{"compound": "Np3S5", "space_group": "Pnma", "method": "HSE06 hybrid DFT", "calculated band gap E_g [eV]": 1.1}
{"compound": "Fe2MnTa3", "space_group": "Cmmm, no. 65", "method": "r2SCAN meta-GGA", "calculated band gap E_g [eV]": 0.0}
{"compound": "Ni4Pt", "space_group": "I4/mmm, no. 139", "system": "FM ordering", "method": "HSE06 hybrid DFT", "remark": "doubtful: the cell isn't fully relaxed", "calculated band gap E_g [eV]": 0.0}
{"compound": "TaTbO4", "space_group": "P2/c, no. 13", "method": "GW (G0W0@r2SCAN)", "remark": "4f levels left out", "calculated band gap E_g [eV]": 6.3, "expt.": "TaTbO4 (C2/c): band gap = 4.0 eV (optical transmittance)"}
{"compound": "In2Sc3Mg", "system": "slab cut parallel to the (110) plane, roughly 8 Å in thickness, outermost In sites occupied by Ga", "method": "HSEsol", "calculated band gap E_g [eV]": 0.0}
{"compound": "Mg9InAl2", "space_group": "P4/mmm", "method": "SG4", "calculated band gap E_g [eV]": 0.0}
{"compound": "NiScSi3(1 0 0)", "space_group": "Cmmm, no. 65", "system": "7.6 Å thick film", "method": "HSE06 hybrid DFT", "calculated band gap E_g [eV]": 0.0}
{"compound": "Y2Mo3O12", "space_group": "P-421m", "method": "HSE06 hybrid DFT", "calculated band gap E_g [eV]": 5.0, "expt.": "Y2Mo3O12 (phase not stated): optical gap = 4.1 eV (undoped, sol-gel sample, absorbs water, optical absorption)"}
{"compound": "Ba2SrS3", "space_group": "Immm", "method": "DD-r2SCANH", "calculated band gap E_g [eV]": 3.8}
{"compound": "In4P3N", "space_group": "P-43m", "method": "WC", "calculated band gap E_g [eV]": 0.0}
{"compound": "AuCa4", "space_group": "Fdd2, no. 43", "method": "r2SCAN meta-GGA", "calculated band gap E_g [eV]": 0.0}
{"compound": "GeAsSe", "space_group": "Pnna, no. 52", "system": "under uniaxial strain of +0.75% in the [010] direction", "method": "HSE06+D3(BJ)", "calculated band gap E_g [eV]": 2.3}
{"compound": "AlGePo", "space_group": "R-3m, no. 166", "method": "HSE06 hybrid DFT", "calculated band gap E_g [eV]": 0.8}
{"compound": "ordered CuGa0.5Al0.5Te2", "space_group": "I-4, no. 82", "method": "HSE06 hybrid DFT", "calculated band gap E_g [eV]": 1.6, "expt.": "CuGa0.5Al0.5Te2 (alloy, I-42d): band gap = 1.65 eV (film, optical absorption)"}
{"compound": "ordered Sc0.75Al0.25N", "space_group": "Pm-3m, no. 221", "system": "under 20 GPa", "method": "GW (G0W0@HSE06)", "calculated band gap E_g [eV]": 1.6}
{"compound": "CrGa", "space_group": "P4/nmm", "method": "SCAN+rVV10", "calculated band gap E_g [eV]": 0.0}
{"compound": "K2SrTa2O7", "space_group": "I4/mmm", "method": "HLE17", "calculated band gap E_g [eV]": 2.3, "expt.": "optical gap = 3.8 eV (roughly, at an unstated temperature, by diffuse reflectance, on a powder)"}
{"compound": "NiLa4O8", "space_group": "Cmmm, no. 65", "method": "HSE06 hybrid DFT", "calculated band gap E_g [eV]": 2.3}
{"compound": "Sn2ZnCa4", "space_group": "R-3m, no. 166", "method": "HSE06 hybrid DFT", "calculated band gap E_g [eV]": 0.0}
{"compound": "K2TlI3", "space_group": "Immm", "method": "HSE06 hybrid DFT", "calculated band gap E_g [eV]": 4.0}
{"compound": "AlSc5Te4", "space_group": "I4/m, no. 87", "system": "under 0.5 GPa", "method": "HSE06 hybrid DFT", "calculated band gap E_g [eV]": 0.0}
{"compound": "SnInRhBa", "space_group": "R3m, no. 160", "method": "HSE06 hybrid DFT", "calculated band gap E_g [eV]": 0.0}
{"compound": "Nb3SnSe6", "space_group": "P63/mcm, no. 193", "method": "HSE06 hybrid DFT", "calculated band gap E_g [eV]": 0.0}
{"compound": "UCa2Li3Se6", "space_group": "C2/m, no. 12", "method": "HSE06 hybrid DFT", "calculated band gap E_g [eV]": 2.4}
{"compound": "PtLaSr", "space_group": "Pmmn, no. 59", "method": "r2SCAN+rVV10", "calculated band gap E_g [eV]": 0.0}
{"compound": "MgHg4S3Te2", "space_group": "R3m", "method": "r2SCAN+rVV10", "calculated band gap E_g [eV]": 0.0}
{"compound": "CsAsH2", "space_group": "Pmmn, no. 59", "method": "HSE06 hybrid DFT", "calculated band gap E_g [eV]": 2.5}
{"compound": "ReNa2Br6", "space_group": "R-3, no. 148", "method": "HSE06 hybrid DFT", "calculated band gap E_g [eV]": 2.8}
{"compound": "Co7Nb2", "space_group": "C2/m, no. 12", "system": "under 15 GPa", "method": "PBEsol+DMFT", "calculated band gap E_g [eV]": 0.0}
{"compound": "Li4NI", "space_group": "R-3m", "system": "on the lattice of Li4NBr", "method": "DFT (PBEsol)", "calculated band gap E_g [eV]": 1.5}
{"compound": "Ca2Lu2CSb2", "space_group": "I4/mmm", "method": "HSE06 hybrid DFT", "calculated band gap E_g [eV]": 0.0}
{"compound": "Mg2TaWO6", "space_group": "R3", "method": "r2SCAN+U", "calculated band gap E_g [eV]": 2.7}